{"compound": "Gd2In", "space_group": "P6_3/mmc", "method": "r2SCAN", "net moment [μB per atom]": 5.10}
{"compound": "Ni2SiO4 spinel", "method": "r²SCAN+U", "highest mode slope [cm-1/GPa]": 4.3, "highest mode Gruneisen parameter": 1.17, "least Gruneisen parameter of modes from 50 cm-1": 0.7, "bulk modulus [GPa]": 225, "observed": "bulk modulus 226 GPa (spinel, single crystal, 298 K, adiabatic)"}
{"compound": "HfPt2Zn2", "space_group": "Fddd", "method": "r2SCAN", "plasma frequency [eV]": 2.33, "rms Fermi velocity [×10⁵ m/s]": 4.64, "resistivity times mean free path [×10⁻¹⁶ Ω m²]": 44.2, "lowest plasma frequency [eV]": 1.96, "highest plasma frequency [eV]": 2.57, "resistivity times mean free path along best axis [×10⁻¹⁶ Ω m²]": 37.3}
{"compound": "Sr3ZnAl3", "space_group": "C2/m", "method": "r2SCAN", "colour CIELAB (L*)": 77, "colour CIELAB (a*)": 0.00, "colour CIELAB (b*)": 2, "colour CIELAB (C*)": 2}
{"compound": "SrCa3Mg3", "space_group": "Cmmm", "method": "r2SCAN", "interband ε2 (0.5 eV)": 68, "interband ε2 (0.75 eV)": 30, "interband ε2 (1 eV)": 20, "interband ε2 (1.25 eV)": 12, "interband ε2 (1.5 eV)": 9.2, "interband ε2 (2 eV)": 5.4}
{"compound": "La3NiSn3Ge2", "space_group": "P-62m", "method": "r2SCAN", "mean Bader charge (La) [e]": 1.39, "mean Bader charge (Ni) [e]": -0.54, "mean Bader charge (Sn) [e]": -0.41, "mean Bader charge (Ge) [e]": -1.20}
{"compound": "Zr2B2Cl", "space_group": "P6_3/mmc", "method": "r2SCAN", "density [g/cm³]": 5.80, "energy above competing phases [meV/atom]": 228, "cohesive energy [eV/atom]": 6.07, "states at Fermi level [per eV per atom]": 0.44}
{"compound": "ScZrTcRu", "space_group": "F-43m", "method": "r2SCAN", "remark": "the magnetic order is undecided", "largest atomic moment [μB]": 0.20, "magnetisation [T]": 0.05, "size of the spin polarisation at Fermi level [%]": 17, "lead of parallel spins over the best other order [meV per magnetic atom]": 2}
{"compound": "NiCu2Al4", "space_group": "I4/mmm", "method": "r2SCAN", "interband ε2 (3 eV)": 15, "interband ε2 (5 eV)": 7.5}
{"compound": "Ca2Ag6In", "space_group": "P-3m1", "method": "r2SCAN", "electrons per atom (filled shells, Ag 4d)": 9.9, "band centre from the Fermi level (filled shells, Ag 4d) [eV]": -5.03, "electrons per atom (filled shells, In 5s)": 1.5, "band centre from the Fermi level (filled shells, In 5s) [eV]": -5.89, "electrons per atom (filled shells, In 5p)": 3.2, "band centre from the Fermi level (filled shells, In 5p) [eV]": -2.35}
{"compound": "Zr3AlN", "space_group": "Cmcm", "method": "r2SCAN", "compliances at 0 K (S11) [1/TPa]": 4.66, "compliances at 0 K (S22) [1/TPa]": 5.81, "compliances at 0 K (S33) [1/TPa]": 4.70, "compliances at 0 K (S12) [1/TPa]": -1.62, "compliances at 0 K (S13) [1/TPa]": -1.05, "compliances at 0 K (S23) [1/TPa]": -1.40}
{"compound": "anti-rutile Ti2N", "method": "r2SCAN", "energy of formation [eV per atom]": -1.44, "observed": "formation enthalpy -397.4 kJ/mol (handbook value quoted as experimental)"}
{"compound": "Hg3GeO4", "space_group": "P1", "method": "r²SCANh", "net moment [μB per atom]": 0.00}
{"compound": "Mg4Zn7Al10", "space_group": "P-3", "method": "r2SCAN", "volume [Å³ per atom]": 16.3}
{"compound": "AgCu2PS4", "space_group": "I-42m", "method": "r2SCAN", "remark": "without LO-TO splitting", "top optical phonon [cm⁻¹]": 476}
{"compound": "CaAgSb", "space_group": "Pnma", "system": "holmium substitutional on calcium, at the defect's most favorable μ limit", "method": "r²SCAN with HSE06 band edges", "remark": "further charges may be stable", "formation energy with Fermi level in mid gap [eV]": 0.86}
{"compound": "Ta3Al/a-Al2O3", "method": "r2SCAN", "remark": "a learned potential made the glass", "work function of the parted electrode [eV]": 4.071, "unrelaxed work of separation [J/m²]": 2.371}
{"compound": "RbTlCdCl6", "space_group": "P312", "method": "r²SCAN+rVV10", "hole mass (in the ab plane) [m_e]": 7.4}
{"compound": "wurtzite MgSe", "space_group": "P63mc", "system": "+0.75% biaxial strain in the (11-20) plane", "method": "r2SCAN", "remark": "without LO-TO splitting", "top optical phonon [cm⁻¹]": 294}
{"compound": "EuNi2Sb2", "space_group": "I4/mmm", "method": "r2SCAN", "calculated band gap [eV]": 0.00}
{"compound": "LiZn2GaS4", "space_group": "I-42m", "method": "r2SCAN", "density [g/cm³]": 3.54, "energy above competing phases [meV/atom]": 2, "cohesive energy [eV/atom]": 3.48}
{"compound": "Tb2O(SeO3)2", "space_group": "P4_2/ncm", "method": "r2SCAN", "mean phonon frequency (Tb) [cm-1]": 136, "mean phonon frequency (Se) [cm-1]": 266, "mean phonon frequency (O) [cm-1]": 432}
{"compound": "RuP3", "space_group": "P-1", "system": "temp. 300 K", "method": "r2SCAN", "cubic forces at classical thermal displacements percent of harmonic": 11, "four phonon percent of heat carrying phonons scattering": 1, "tunnelling percent of conductivity": 0.00}
{"compound": "Pt5Al", "space_group": "P-62m", "method": "r²SCAN-L", "energy of formation [eV per atom]": -0.36}